Simulation summary

At the hybrid DFT (HSE06) level, Cs2Zn(SO4)2·6H2O [P21/c] shows a computed band gap of 6.76 eV.

At the perturbation theory (r²SCAN) level, CdAlSbS [Pmn21] (temperature: 300, bands: hse06, carriers: holes, doping: 19) shows an electronic dielectric constant supplied to AMSET of 7.7.

According to DFT (r2SCAN), NaInS2 [R-3m] has a r2SCAN Eg w/o SOC of 2.31 eV. Experimentally, NaInS2 (R-3m) has a band gap of 2.3 eV.

According to DFT (r2SCAN), ordered CaMg0.5Zn1.5Ga2 [P-4m2, tetragonal] has a V/N of 19.6 Å³ per atom.

At the DFT (r2SCAN) level, BaRh2Si2 [Fddd, orthorhombic] shows a 450 nm reflectance of 35 %, a 550 nm reflectance of 37 %, a 633 nm reflectance of 43 % and a 650 nm reflectance of 45 %.

According to DFT (r2SCAN), NiPd2Sb6 [P-31m] has an unscreened intraband plasma energy of 3.90 eV, a smallest eigenvalue of the unscreened plasma frequency tensor of 3.78 eV, an energy of the lowest plasmon mode of 16.18 eV, a −ε′/ε″ (633 nm) of 0.40, an αs (opaque sample) of 33 % and a daylight transmission at 10 nm thickness of 17 %.

At the PBEsol+D3(BJ) level, ZnSiO3 [R-3c, rhombohedral] shows a computed band gap of 2.51 eV.

At the DFT (r2SCAN) level, SnB4S7 [Pmn21] shows a Sn RMS displacement per axis at 0 K of 0.043 Å, a B RMS displacement per axis at 0 K of 0.057 Å and a S RMS displacement per axis at 0 K of 0.046 Å.

At the r²SCAN+rVV10 level, tetragonal BiOI [P4/nmm, tetragonal] (T = 300 K) shows a median vg of heat-carrying phonons along the direction of lowest κ of 1.0 km s⁻¹ and a median phonon lifetime (heat-carrying modes, minimum-κ direction) of 32 ps.

According to DFT (r2SCAN), the (101) face of La4PdNi [P4/mcc, tetragonal] (9.5 Å slab) has a work function φ of 2.74 eV.

According to hybrid DFT (HSE06), ordered Cd0.75Hg0.25S0.5Se0.5 [R3m, rhombohedral] (under +3.38% shear between [0001] and [11-20]) has a computed minimum direct band gap of 0.973 eV, an energy relative to the unstrained structure of 1.460 meV per atom and a stress in shear of 0.506 GPa.

At the G0W0@r²SCAN level, Ta9VO25 [I-4, tetragonal] shows a G₀W₀ onset energy for fast impact ionization by hot electrons of 9.3 eV, a computed G0W0 band gap used for the impact ionization rates of 4.44 eV, a G0W0 onset of fast hole-initiated impact ionisation of 16.3 eV and a G_0W_0 lifetime τe at E − E_CBM = 15 eV of 1.37 fs.

At the DFT (r2SCAN) level, GaAs (ε_biax = +1% in the (110) plane) shows a computed minimum direct band gap of 0.742 eV. As measured, unstrained GaAs (F-43m) has a band gap of 1.42 eV (300 K, bulk).

At the rSCAN level, CsOsBr6 [R-3m, rhombohedral] shows a computed band gap of 0.65 eV.

At the r²SCAN+rVV10 level, Bi6CdS8I4 [P-1] shows a V/N of 30.5 Å³ per atom.

At the r²SCAN with HSE06 band edges level, V_{Se} in enargite-type Cu3PSe4 (4b position, fractional coordinates 0.24, 0.66, 0.62, optimal growth conditions for forming the defect) (remark: further charges may be stable) shows a formation energy ΔEf with the Fermi level at the center of the bandgap of 1.23 eV.

According to DFT (r2SCAN), Sr2MgPt7P3 [I-4m2, tetragonal] has a N(EF) with SOC of 0.36 per eV per atom.

At the DFT (r2SCAN) level, CaPd4Zn2 [Fmmm, orthorhombic] shows a Fermi-level DOS projected onto Ca 3d orbitals (per eV per Ca atom) of 0.19, a Fermi-level DOS projected onto Pd 4d orbitals (per eV per Pd atom) of 0.19 and a Fermi-level DOS projected onto Zn 3d orbitals (per eV per Zn atom) of 0.007.

According to hybrid DFT (HSE06), ordered ZnSn0.5Si0.5As1.5P0.5 [P1, triclinic] has a computed minimum direct band gap of 1.613 eV.

According to r²SCAN+SOC, AsTeSe3 [P2_1/m, monoclinic] (remark: The undoped crystal's own electrons and holes change the coefficient by 10 μV/K or more up to 10²¹ per cm³ at 300 K, up to 10²¹ at 600 K and up to 10²¹ at 900 K, and the second set's often at heavier doping and lower temperature too. Those values, of which some even have their sign reversed, hang on the overlap, and on giving electrons and holes the same relaxation time. r2SCAN can close a real gap. HSE06 gives these bands no gap) has a smallest principal value of intrinsic σ/τ at 300 K of 8.9 ×10¹⁸ per Ω m s, a smallest principal value of intrinsic σ/τ at 600 K of 9.3 ×10¹⁸ per Ω m s and a smallest principal value of intrinsic σ/τ at 900 K of 9.8 ×10¹⁸ per Ω m s.

At the hybrid DFT (HSE06) level, the Mg_{Si}-Mg_{Si} associate in low quartz (SiO2) (remark: Mg_Si–Mg_Si can rearrange into a lower defect; the host may rearrange around Mg_Si(0)) shows an Eb (energy cost of separating the pair) for Mg_{Si}^{0} + Mg_{Si}^{0} -> (Mg_{Si}–Mg_{Si})^{0} of 4.12 eV and an Eb (energy cost of separating the pair) for Mg_{Si}^{-} + Mg_{Si}^{0} -> (Mg_{Si}–Mg_{Si})^{-} of 3.23 eV.

At the r²SCAN+SOC level, CdInSbTe [R3m] (remark: The undoped crystal's own electrons and holes change the coefficient by 10 μV/K or more up to 10¹⁸ per cm³ at 600 K and up to 10¹⁹ at 900 K, and the second set's often at heavier doping and lower temperature too. Those values, of which some even have their sign reversed, hang on the gap, and on giving electrons and holes the same relaxation time. r2SCAN usually makes a gap too narrow. HSE06 gives these bands a gap of 0.55 eV) shows an intrinsic electrical conductivity divided by the relaxation time at 300 K of 0.0015 ×10¹⁸ per Ω m s, an intrinsic electrical conductivity divided by the relaxation time at 600 K of 0.092 ×10¹⁸ per Ω m s and an intrinsic electrical conductivity divided by the relaxation time at 900 K of 0.45 ×10¹⁸ per Ω m s.

At the r²SCAN+rVV10 level, chalcopyrite MgSnAs2 [I-42d, tetragonal] shows a mean atoms-in-molecules (AIM) basin volume for Mg of 7.2 Å^3, a mean atoms-in-molecules (AIM) basin volume for Sn of 24.8 Å^3 and a mean atoms-in-molecules (AIM) basin volume for As of 38.7 Å^3.

According to DFT (r2SCAN), Sc3Sb2Te [P-3m1, trigonal] has a volumetric mass density of 5.486 g/cm³, a mean nearest-neighbour distance of 2.916 Å, a lattice parameter a of 4.163 Å, a unit-cell parameter c of 10.20 Å and a ⟨d⟩ from the Sc site to its 6 NNs of 2.945 Å.

According to r²SCAN with HSE06 band edges, N on S's site in Mg2CdS3 [Fdd2] (site 16b at 0.0 0.25 0.37) has a ZPL position for electron capture by a center of charge 0 of 2.51 eV, a lattice relaxation energy for electron capture by the 0 charge state of 0.71 eV, an avg. phonon energy (e⁻ capture at q = 0) of 39 meV, a lower limit on the Huang–Rhys factor for electron capture by a center of charge 0 of 18.4, a classical ΔEb for nonradiative electron capture at charge 0 of 1.14 eV and an emission peak energy for radiative electron capture in charge state 0 of 1.80 eV.

At the HSE06+SOC level, free carriers (electrons) in ordered Hg0.5Cd0.5Se [Pmn2_1, orthorhombic] shows a S (300 K, doping 1e+18 cm⁻³) of -150 μV K⁻¹ and a S (300 K, doping 1e+19 cm⁻³) of -48 μV K⁻¹.

According to DFT (r2SCAN), CaCoN [P4_2/mmc, tetragonal] has a B0 of 109 GPa.

At the DFT (r2SCAN) level, SrSn(PO4)2 [C2/c] (at 300 K) shows a cubic anharmonicity of the forces at classical thermal amplitudes as a percentage of the harmonic term of 13, a percentage contribution of four-phonon processes to the scattering of heat-carrying phonons of 11 and a wave-like tunneling share of κL in percent of 12.

According to r²SCAN+rVV10 and r²SCAN, Mg3TeSe2 [Cc, monoclinic] (remark: signs depend on the cell's orientation) has an e31 of 0.12 C m⁻², an e32 of 0.12 C m⁻², an e33 of -0.24 C m⁻² and an e35 of 0.00 C m⁻².

According to DFT (r2SCAN), KC3O3 [Fddd, orthorhombic] has an elastic stiffness constant C11 of 55.4 GPa, an elastic stiffness constant C12 of 14.0 GPa, an elastic stiffness constant C13 of 16.7 GPa, an elastic stiffness constant C22 of 20.2 GPa, an elastic stiffness constant C23 of 13.6 GPa and an elastic stiffness constant C33 of 47.7 GPa.

According to vdW-DF-cx, LuCo3B2 [P6/mmm, hexagonal] has a lattice parameter a of 4.893 Å and a unit-cell parameter c of 3.003 Å. Measurements on it find a = 4.959, c = 3.035 Å (298 K).

At the r²SCAN+rVV10 level, SnS [P1, triclinic] (NSP calculation) shows a V/N of 25.0 Å³ per atom. Measurements on SnS (Pnma) find a volume of 24.54 Å³/atom (diffraction).